DFT results

crystal & space group & theory & formation energy per atom [eV/atom] & observed \\
\hline
Sr₇Mg₁₆VO₂₄ & P1, No. 1 & PBE0 & -2.7 & - \\
calcium zinc oxysulfide (CaZnOS) & Pnma, No. 62 & r2SCAN meta-GGA & -2.1 & - \\
lanthanum monoxide (LaO) & P6₃/m, No. 176 & r²SCAN+rVV10 & -3.0 & - \\
SrLa₂TiO₆ & C2/m, No. 12 & DFT (PBEsol) & -3.2 & - \\
Ti8O13 & R-3 & HSE06 hybrid DFT & -3.1 & - \\
Hf4Ga2CN & P-3m1 & r2SCAN meta-GGA & -1.0 & - \\
zirconium cobalt (ZrCo) & Pnma, No. 62 & r2SCAN meta-GGA & -0.2 & ZrCo (Pm-3m): formation enthalpy = -71.6 kJ/mol (298 K, direct synthesis calorimetry) \\
BaMgPO₄F & C2/c, No. 15 & HSE06 hybrid DFT & -3.1 & - \\
RbScHBP2O9 & P-1 & r2SCAN meta-GGA & -2.7 & - \\
La₃CuGeS₇ & P6₃, No. 173 & SevenNet-0 (machine-learned potential) & -1.6 & - \\
Ir₃Cu₂ & R3̄m, No. 166 & r2SCAN meta-GGA & 0.1 & - \\
Ti4Bi2SbAs5 & Pm & PET-MAD-S 1.6 (machine-learned potential) & -0.4 & - \\
Au4S4IBr3 & P1 & HSE06+D3(BJ) & -0.2 & - \\
Na₄Ca₂SiP₄ & Cc, No. 9 & r2SCAN meta-GGA & -0.8 & - \\
YPd₇Sn₂ & I4/mmm, No. 139 & r2SCAN meta-GGA & -0.6 & - \\
VNi2Ir2 & C2/m & r2SCAN meta-GGA & -0.3 & - \\